First-principles data

We ran r²SCAN with spin–orbit coupling on 4H-tin(IV) sulfide (P6$_3$mc, hexagonal) and found that its undoped Seebeck coefficient with scattering by density of states (900 K) is -880 μV/K.
When La$_4$O$_4$BrCl$_3$ (P4mm, tetragonal) is calculated with DFT (r2SCAN), the field gradient Vzz (Br) is -0.70 ×10²¹ V/m², the field gradient's asymmetry (Br) is 0.00, the quadrupole coupling size (Br) is 5.26 MHz and the highest NQR line (Br) is 2.63 MHz.
When Pt3V (I4/mmm) is measured, the formation enthalpy is -110 kJ/mol, or -0.284 eV/atom (direct synthesis calorimetry at 1473 K). When Pt$_3$V (P6$_3$/mmc, hexagonal) is calculated with DFT (PBEsol), the energy of formation is -0.46 eV per atom.
When LuVO$_4$ (lutetium vanadate) (Cmcm, orthorhombic) is calculated with DFT (r2SCAN), the elastic constant (C44) is 49.2 GPa, the elastic constant (C55) is 61.0 GPa and the elastic constant (C66) is 26.5 GPa.